DFT results

formula & symmetry & system & theory & remark & result & lab value \\
\hline
orthorhombic Cs$_2$PdSeS & Imm2, no. 44 & - & r²SCAN+rVV10 & - & electric field gradient V$_{zz}$ at Cs 8.87 ×10²¹ V/m²; EFG asymmetry parameter η at the Cs site 0.73; absolute value of the nuclear quadrupole coupling constant of cesium 0.735 MHz; position of the highest-frequency peak in the cesium NQR spectrum 0.149 MHz; electric field gradient V$_{zz}$ at Se -22.8 ×10²¹ V/m²; EFG asymmetry parameter η at the Se site 0.18 & - \\
Ti3Ge & I-4 & - & r2SCAN meta-GGA & - & logarithmic volume derivative of the magnetic moment 8.24; inverse volume compressibility 127 GPa & - \\
R-3c Al2O3(0001) deposited on R-3m LiCoO2(0001) & - & - & r²SCAN+rVV10 & - & W$_{sep}$ 2.35 J/m2; minimum interfacial distance 1.94 Å; interfacial dipole shift 3.79 eV & - \\
orthorhombic Ga$_2$InAsSb$_2$ & Imm2, no. 44 & +4.5% uniaxial strain parallel to [001] & PET-MAD-S 1.6 (machine-learned potential) & - & softest optical mode frequency at q = 0 (negative if unstable) 51.34 cm⁻¹ & - \\
tetragonal Ca$_3$Mn$_2$O$_7$ & I4/mmm, no. 139 & - & HSE06 hybrid DFT & - & computed band gap 2.37 eV & Ca3Mn2O7 (Cmc21): band gap = 1.29 eV (polycrystal, 295 K, diffuse reflectance) \\
orthorhombic K$_3$TaO$_4$ & Fmm2, no. 42 & - & r²SCAN shifted to the HSE06 gap & - & long-wavelength index of refraction 1.67; optical dielectric constant 2.80; 589 nm refractive index 1.69; birefringence Δn at long wavelengths 0.018; double refraction for 589 nm light 0.019; Abbe's number 47 & - \\
orthorhombic Ba$_3$BAsS$_7$ & Pnma, no. 62 & (102) slab, top layer 2 S, then Ba$_2$S$_2$ & r²SCAN+rVV10 & - & perpendicular relaxation of the outermost sulfur atoms away from the slab's central plane -0.23 Å & - \\
YHfGe & I4/mmm & - & DFT (PBEsol) & - & formation energy from the elements -0.70 eV per atom & - \\
ZnInGaO4 & R3m & interstitial N, in the growth that favours it most & r²SCAN with HSE06 band edges & further charges may be stable & E$_{form}$ at the VBM (q = +2) 2.13 eV; E$_{form}$ at the VBM (q = +1) 3.01 eV; E$_{form}$ at the VBM (q = 0) 5.81 eV; E$_{form}$ at the VBM (q = -1) 9.02 eV & - \\
Fe1 O8 Sn1 Sr4 & #123 & - & r²SCAN+U & - & L* value 44; CIELAB red-green coordinate a* 1; b* value -7; C*$_{ab}$ 7 & - \\
tetragonal Sc$_3$AuIn$_2$ & P4/mmm, no. 123 & - & r2SCAN meta-GGA & - & DOS at E$_F$ with SOC 0.63 per eV per atom & - \\
rhombohedral Zn$_{17}$Al$_2$ & R$\bar{3}$m, no. 166 & - & r2SCAN meta-GGA & - & average Bader volume of Zn 15.4 Å^3; average Bader volume of Al 16.3 Å^3 & - \\